Simulation summary

compound & space group & case & method & remark & m_e* [m₀] & expt. \\
\hline
Fr₂NiF₆ & Fm3̄m, cubic & -0.75% (001) biaxial strain & r²SCAN & doubtful & 5.49 & - \\
Al(SH)S & Pm, monoclinic & - & r2SCAN+rVV10 & - & 1.00 & - \\
ordered Ga₀.₇₅Al₀.₂₅N & P3m1, trigonal & [0001] axis strained uniaxially by +1.6% & GGA-PBEsol & - & 0.20 & - \\
MgAsP & Pna2₁, orthorhombic & - & r²SCAN & - & 0.49 & - \\
C₇H₇BrSe & Pna2₁, orthorhombic & - & r2SCAN+rVV10 & - & 3.70 & - \\
NaGaCl₃Br & Cm, monoclinic & Cm ordered phase, 44% dissimilar pairs & r²SCAN & - & 0.66 & - \\
Zn₃InGaSe₆ & R3, rhombohedral & - & GGA-PBEsol & - & 0.11 & - \\
SrAl2SiO6 & C2/c & - & r²SCAN & - & 0.46 & - \\
As₂S₂Se & R3̄m, rhombohedral & +0.75% (0001) biaxial strain & DFT-LDA & - & 0.17 & - \\
KCaMnCl₆ & C2/c, monoclinic & - & r2SCAN+U+rVV10 & - & 19.00 & - \\
ordered Hf₀.₂₅Zr₀.₇₅F₂ & R3m, rhombohedral & - & rev-vdW-DF2 & - & 1.00 & - \\
Mg30TiVO32 & P4/mmm & - & r2SCAN+U & - & 0.37 & - \\
PbRuCl6 & C2/m & - & r2SCAN+rVV10 & - & 14.00 & - \\
Cu2CdGeTe2Se2 & C2 & - & r2SCAN+rVV10 & - & 0.06 & - \\
ordered SnTe₀.₂₅S₁.₇₅ & P3m1, trigonal & -1.5% (0001) biaxial strain & DFT-LDA & - & 0.34 & - \\
FrMnP & P4/nmm, tetragonal & - & r2SCAN+rVV10 & - & 0.35 & - \\
Fr₂NaAlH₆ & Fm3̄m, cubic & - & r²SCAN & - & 0.38 & - \\
Ca₂RhVO₆ & P2₁/c, monoclinic & - & r²SCAN & - & 0.64 & - \\
C₁₁H₁₄N₂O₄ & P1̄, triclinic & - & r2SCAN+rVV10 & - & 41.00 & - \\
Y(NO3)3 & P21/c & - & r2SCAN+rVV10 & - & 4.00 & - \\
Ga2TeS2 & Cc & - & r²SCAN & - & 0.24 & - \\
TlPbBiS₃ & P2₁/m, monoclinic & - & r2SCAN+rVV10 & - & 0.22 & - \\
SrSO₃ & P2₁/m, monoclinic & - & r²SCAN & - & 1.10 & - \\
CsBaB₃O₆ & P321, trigonal & - & r²SCAN & - & 0.57 & - \\
NaC₉H₇O₇ & P1̄, triclinic & [001] axis strained uniaxially by -1% & DFT-LDA & doubtful & 9.04 & - \\
Bi₁₄O₂₀(SeO₄) & P1, triclinic & - & r²SCAN & - & 1.50 & - \\
Ag₂TeSe₂S & Cc, monoclinic & - & r2SCAN+rVV10 & - & 0.45 & - \\
C₁₀H₁₀F₆IN₂P & C2/m, monoclinic & -0.5% (100) biaxial strain & DFT-LDA & - & 2.47 & - \\
SrTiO3 & P63/mmc & - & r²SCAN & - & 0.80 & SrTiO3 (Pm-3m): electron mass 1.5 mₑ (a cyclotron mass, at a low temperature, by quantum oscillations, on electron-doped single crystals) \\
CsNp₃O₉ & P6/mmm, hexagonal & - & r²SCAN & - & 2.80 & - \\
Mn₂CrTi₃(PO₄)₆ & R3, rhombohedral & - & r2SCAN+U & - & 33.00 & - \\
Cd₃Be₃S₂Se₄ & P3m1, trigonal & - & vdW-DF3-opt1 & - & 0.18 & - \\